Computed values

* monoclinic SrP3 (C2/m, monoclinic): r²SCAN+rVV10 ΔHf -0.79 eV atom⁻¹
* orthorhombic InY3S6 (Cmc21, orthorhombic): DFT (r2SCAN) principal EFG component Vzz at the In site -7.78 ×10²¹ V/m², η of the EFG at In 0.39, magnitude of the In quadrupole coupling constant 145 MHz, max. NQR freq. (In) 23.9 MHz
* rhombohedral CrAgSe2 (R3m, rhombohedral): DFT (r2SCAN) highest spin moment in any atom-centred sphere 2.93 Bohr magnetons; vs experimental value: ordered moment = 2.55 μB (for Cr, powder neutron diffraction)
* monoclinic VSn2F6 (C2/c, monoclinic): r²SCAN+U average QTAIM atomic volume of Sn 20.9 Å^3, average QTAIM atomic volume of V 10.9 Å^3, average QTAIM atomic volume of F 14.4 Å^3
* monoclinic LaCO(010) surface (C2/m, monoclinic), LaCO-terminated, with LaCO beneath: DFT (r2SCAN) specific surface energy 0.89 J m-2
* Ca2Au4AgAl3 (P-4m2), neutral Ca vacancy, 30-atom cell, from the pure elements: BEEF-vdW (remark: doubtful: it includes the strain energy of another functional's geometry) defect formation energy 2.75 eV
* orthorhombic ordered CaTe0.2Se0.8 (Immm, orthorhombic), pressurized to 0.5 GPa: DFT (r2SCAN) unit cell dimension a 4.239 Å, lattice parameter b 6.024 Å, unit-cell parameter c 21.25 Å, ρ_calc 3.942 g cm⁻³, mean nearest-neighbour distance 2.961 Å, minimum distance from Te to its nearest neighbors 3.012 Å
* BeAl2Te2Se2 (P1): DFT-PBEsol isotropic aggregate VP 4.161 km/s, transverse acoustic velocity vT in polycrystalline form 2.425 km/s, elastic-constant Debye temperature TD 274.1 K
* trigonal CdYNaF6 (P3, trigonal): DFT (r2SCAN) mh (∥ ab) 20 m_e, c-axis hole mass mh,c 5.2 m_e
* orthorhombic Ge2N2O (Cmc21, orthorhombic): DFT-PBEsol cell volume per atom 13.8 A^3/atom; vs experimental value: volume = 13.68 Å³/atom (diffraction)
* cubic Nb3Sb2Te5 (I-43m, cubic): DFT (r2SCAN) mean Bader effective charge QB of Nb 1.08 e, mean Bader effective charge QB of Sb -0.17 e, mean Bader effective charge QB of Te -0.58 e
* rhombohedral SnCrSe2 (R-3m, rhombohedral): DFT (r2SCAN) principal EFG component Vzz at the Cr site 0.53 ×10²¹ V/m², η of the EFG at Cr 0.61, magnitude of the Cr quadrupole coupling constant 1.93 MHz, max. NQR freq. (Cr) 1.02 MHz, principal EFG component Vzz at the Sn site 7.78 ×10²¹ V/m², η of the EFG at Sn 0.18
* hexagonal Al3In2IrSc3 (P-62m, hexagonal): DFT (r2SCAN) absorptive part of the interband relative permittivity at 3 eV 12, absorptive part of the interband relative permittivity at 5 eV 9.4
* Ba2CaCuMn2F14 (C2/c): r²SCAN+U elastic constant C44 29.0 GPa, elastic constant C55 23.6 GPa, elastic constant C66 34.2 GPa, elastic constant C15 0.9 GPa, elastic constant C25 -1.7 GPa, elastic constant C35 3.5 GPa
* alpha-Al2O3, substitutional zinc impurity at the aluminum site adjacent to a substitutional calcium impurity at the aluminum site: DFT (r2SCAN) (0/-) CTL above the VBM 0.59 eV, (-/2-) CTL above the VBM 1.43 eV
* monoclinic Rh3IrMo8Nb4 (Cm, monoclinic): r²SCAN+SOC calculated E_gap 0.00 eV
* monoclinic AlIn2LaSe6 (C2/c, monoclinic): r²SCAN+rVV10 valence-band hole effective mass at an angle of 10° to a 0.50 m_e, effective mass of holes in the b direction 2.2 m_e, hole mass 10° off the ab-plane normal 2.3 m_e
* C15 Al2Ho: DFT (r2SCAN) reflectivity (450 nm) 58 %, reflectivity (550 nm) 66 %, reflectivity (633 nm) 62 %, reflectivity (650 nm) 61 %
* orthorhombic RhPuH5 (Immm, orthorhombic): DFT (r2SCAN) bandgap calculated with spin–orbit coupling (SOC) 0.00 eV
* rhombohedral Bi2Au3KRb2 (R-3m, rhombohedral): r²SCAN+rVV10 electron density-of-states effective mass 0.47 m_e, effective density of states for electrons at T = 300 K 8.1e+18 per cm³, energy separation to the next conduction band 0.79 eV, hole effective mass 0.52 m_e, valence-band density-of-states effective mass 3.0 m_e, effective density of states for holes at T = 300 K 1.3e+20 per cm³
* tetragonal Ac3Cu2CmO8 (P4mm, tetragonal): DFT (r2SCAN) total moment μ_tot 0.00 μB per formula unit
* Li4MoO5 (P-1): DFT (r2SCAN) maximum phonon frequency 861 cm⁻¹, frequency of the uppermost LO branch as q → 0 861 cm⁻¹, average phonon frequency 390 cm⁻¹, TD derived from the average phonon frequency 748 K, maximum phonon gap 0 cm⁻¹, vibrational zero-point energy 72.6 meV per atom
* rhombohedral Ni3IrSc2 (R-3m, rhombohedral): DFT-PBEsol ΔHf -0.64 eV atom⁻¹
* orthorhombic Ni5Ca2Sb3 (Cmc21, orthorhombic): DFT (r2SCAN) ΔHf -0.43 eV atom⁻¹